DFT results

| Crystal | Symmetry | Case | Theory | Remark | Result | expt. |
|---|---|---|---|---|---|---|
| C18H20Br2N4O6 | #2 | - | r²SCAN+rVV10 | - | mean Bader charge (C) 0.52 e; mean Bader charge (H) 0.18 e; mean Bader charge (O) -1.25 e; mean Bader charge (N) -1.34 e; mean Bader charge (Br) -0.05 e | - |
| Rb6IBr5 | #12 | - | r²SCAN+rVV10 | - | hole mass (at 3° from the normal to the ab plane) 7.6 m_e; hole mass (at 3° from a) 10 m_e; hole mass (along b) 12 m_e | - |
| La2Au2Ga | #127 | - | DFT (r2SCAN) | - | interband ε2 (3 eV) 11; interband ε2 (5 eV) 4.9 | - |
| Ga3InNAs3 | #25 | - | hybrid DFT (HSE06) | - | formation energy -0.18 eV/atom | - |
| Sr7SnP6 | Ibam | - | r²SCAN+rVV10 | - | energy above hull 89 meV/atom; cohesive energy 3.87 eV/atom; density 3.48 g/cm³; formation energy with spin-orbit coupling -1.126 eV/atom | - |
| MgCo2SbO6 | #146 | - | r²SCAN+U | - | electron density of states mass 6.4 m_e; effective density of conduction states at 300 K 4.1e+20 per cm³; distance to the next conduction band of its spin 0.24 eV; distance to the conduction bottom of the other spin 0.11 eV; hole mass 3.5 m_e; hole density of states mass 6.7 m_e | - |
| ThN2 | #15 | - | DFT (r2SCAN) | - | density 10.05 g/cm³; energy above competing phases 146 meV/atom; cohesive energy 6.46 eV/atom | - |
| K2TaNbO6 | R3m | 2 + 2 superlattice | hybrid DFT (HSE06) | - | density 5.815 g/cm³; mean distance to the nearest neighbour 2.081 Å; lattice constant a 5.650 Å; lattice constant c 27.77 Å; mean distance from Nb to its 6 nearest neighbours 2.002 Å; mean distance from Ta to its 6 nearest neighbours 2.004 Å | - |
| Sr3ScTi2O9 | #164 | - | DFT (r2SCAN) | - | field gradient Vzz (Sc) -0.50 ×10²¹ V/m²; field gradient's asymmetry (Sc) 0.00; quadrupole coupling size (Sc) 2.64 MHz; highest NQR line (Sc) 0.565 MHz; field gradient Vzz (Ti) 0.28 ×10²¹ V/m²; field gradient's asymmetry (Ti) 0.00 | - |
| Li3Tl2RhO6 | #12 | - | DFT (r2SCAN) | - | electrons per atom (filled shells, Tl 6s) 0.9; band centre from the valence band top (filled shells, Tl 6s) -5.81 eV; electrons per atom (filled shells, Tl 6p) 0.7; band centre from the valence band top (filled shells, Tl 6p) -4.35 eV; electrons per atom (filled shells, Rh 4d) 7.2; band centre from the valence band top (filled shells, Rh 4d) -2.38 eV | - |
| ScPt2Al | Pmmm | - | DFT (r2SCAN) | - | resistivity times mean free path along worst axis 21.5 ×10⁻¹⁶ Ω m² | - |
| VCo7 | Fm-3m | - | DFT (r2SCAN) | - | shear modulus 104 GPa; Young's modulus 262 GPa | - |
| Tl2(HF2)2F | #2 | - | hybrid DFT (HSE06) | - | computed least direct gap 3.80 eV; computed band gap with spin-orbit coupling 3.56 eV; computed least direct gap with spin-orbit coupling 3.82 eV | - |
| Cu2MoO5 | #12 | - | DFT (r2SCAN) | - | highest phonon frequency 987 cm-1; highest longitudinal phonon frequency at gamma 987 cm-1; mean phonon frequency 353 cm-1; Debye temperature of the mean phonon frequency 676 K; widest phonon gap 196 cm-1; zero point energy 65.6 meV/atom | - |
| Nd3S4 | #220 | - | DFT (r2SCAN) | - | unscreened plasma energy of free electrons 2.52 eV; lowest plasmon 0.91 eV; width of clear window above plasmon 0.00 eV; sunlight absorbed by an opaque piece 71 %; daylight through a 10 nm film 76 %; mean interband ε2 from 800 to 2500 nm 5.6 | - |
| TiIr | Cmmm | - | DFT-PBEsol | - | volume 14.6 Å³/atom | TiIr (P4/mmm): volume 15.21 Å³/atom (diffraction) |
| LiTcF6 | #225 | - | OFR2 | doubtful: the average over energy may be far from the value at the Fermi level itself, and can even change the other way | density of states within about 0.4 eV of the Fermi level 0.994 states/eV per atom | - |
| Hf3Nb2Ge3 | #193 | - | DFT (r2SCAN) | - | states at the Fermi level 0.54 per eV per atom | - |
| CdZn2S2Se | #119 | under 3 GPa pressure | DFT-PBEsol | - | volume 21.2 Å³/atom | - |
| C18H16FeNO3Re | #2 | - | r²SCAN+rVV10 | - | mean Bader basin volume (N) 12.8 Å³; mean Bader basin volume (H) 6.5 Å³; mean Bader basin volume (Re) 11.5 Å³; mean Bader basin volume (Fe) 10.3 Å³; mean Bader basin volume (C) 11.1 Å³; mean Bader basin volume (O) 17.7 Å³ | - |
| CdMnIn4S8 | #81 | - | r²SCAN+rVV10 | - | formation energy -0.80 eV/atom | - |
| Ca3Ga11 | #71 | - | DFT (r2SCAN) | - | permittivity at 633 nm (ε1) -5.8; permittivity at 633 nm (ε2) 28 | - |
| CsHg5Cl11 | C2/m | (010) surface, ending in 2 Cl over 2 Hg, from the bulk band edges | r²SCAN+rVV10 | - | surface electron affinity 4.51 eV | - |
| Ti2GeO6 | #136 | - | r²SCAN+U+rVV10 | - | formation energy -2.83 eV/atom | - |
| Zr3Ni2RhZn3 | P-62m | - | DFT (r2SCAN) | - | interband ε2 (0.5 eV) 115; interband ε2 (0.75 eV) 43; interband ε2 (1 eV) 35; interband ε2 (1.25 eV) 23; interband ε2 (1.5 eV) 14; interband ε2 (2 eV) 21 | - |
| Cs3Sr2PaTe6 | C2/m | - | r²SCAN+rVV10 | - | field gradient Vzz (Sr) 1.23 ×10²¹ V/m²; field gradient's asymmetry (Sr) 0.39; quadrupole coupling size (Sr) 9.10 MHz; highest NQR line (Sr) 1.50 MHz; field gradient Vzz (Pa) -1.10 ×10²¹ V/m²; field gradient's asymmetry (Pa) 0.74 | - |
| MgMn2AlGe2 | #99 | - | DFT (r2SCAN) | - | quadrupole coupling size (Mn) 5.61 MHz; highest NQR line (Mn) 1.60 MHz; field gradient Vzz (Al) -2.17 ×10²¹ V/m²; field gradient's asymmetry (Al) 0.00; quadrupole coupling size (Al) 7.68 MHz; highest NQR line (Al) 2.31 MHz | - |
| BaAg2SnSe3S | #1 | - | r²SCAN and r²SCAN+rVV10 | - | refractive indices for light polarised (at θ = 89° from z and φ = −128° from x) 2.471; refractive indices for light polarised (at θ = 49° from z and φ = −37° from x) 2.649; refractive indices for light polarised (at θ = 41° from z and φ = 141° from x) 2.757 | - |
| Cs2AgPuI6 | C2/m | - | r²SCAN+rVV10 | - | nearest neighbours (Ag–I) 3.01 Å; nearest neighbours (Pu–I) 3.07 Å; nearest neighbours (Cs–I) 4.06 Å | - |
| YCo4Si2 | #136 | - | DFT (r2SCAN) | - | site moments (Y) -0.04 μB; site moments (Co) 1.54 μB; site moments (Si) -0.03 μB | - |
| La4ZnIn3 | #123 | - | DFT (r2SCAN) | - | plasma frequency 3.08 eV; rms Fermi velocity 4.07 ×10⁵ m/s; resistivity times mean free path 26.6 ×10⁻¹⁶ Ω m²; lowest plasma frequency 3.06 eV; highest plasma frequency 3.09 eV; resistivity times mean free path along best axis 26.1 ×10⁻¹⁶ Ω m² | - |
| Al3Cd deposited on Al2O3 | - | - | r²SCAN with HSE06 band edges | a learned potential made the glass; doubtful | hole barrier 4.76 eV | - |